Ba3LaRh2O9 (P-3m1) / r2SCAN meta-GGA / bulk modulus 135 GPa
rhombohedral Ta₂PtAl₃ (R3̄m) / DFT (PBEsol) / bulk modulus 192 GPa
MgZn3W4O16 (P2) / DFT (PBEsol) / bulk modulus 153 GPa
LaPtCu4 (F-43m) / PET-OMat-S (machine-learned potential) / bulk modulus 112 GPa
monoclinic La₃Re₂O₁₀ (C2/m) / r2SCAN meta-GGA / bulk modulus 133 GPa
AlN (Fm-3m) / r2SCAN meta-GGA / bulk modulus 276 GPa [lab value: bulk modulus 304 GPa (shock compression equation of state)]
orthorhombic Ca2Si (Pnma) / r2SCAN meta-GGA / bulk modulus 39 GPa
orthorhombic Sc₃CuZnCd₂Si₂ (Amm2) / SevenNet-l3i5 (machine-learned potential) / bulk modulus 93 GPa
orthorhombic SnPbGe₂ (Pmc2₁) / MACE-MPA-0 (machine-learned potential) / bulk modulus 39 GPa
CsCl-type ZrRu / PET-OMAD-S (machine-learned potential) / bulk modulus 184 GPa
tetragonal Pt₅NiAs (P4/mmm) / MACE-MPA-0 (machine-learned potential) / bulk modulus 218 GPa
SrLaGa3O7 (Cmm2) / r2SCAN meta-GGA / bulk modulus 108 GPa
tetragonal MgGa₂SnN₄ (I4̄2m) / r2SCAN meta-GGA / bulk modulus 163 GPa
tetragonal LaMgInTe₄ (I4̄) / r2SCAN+rVV10 / bulk modulus 36 GPa
PbCl2-type BaBrCl (Pnma) / r2SCAN+rVV10 / bulk modulus 22 GPa
Ti3Mo5 (Imm2) / DFT (PBEsol) / bulk modulus 204 GPa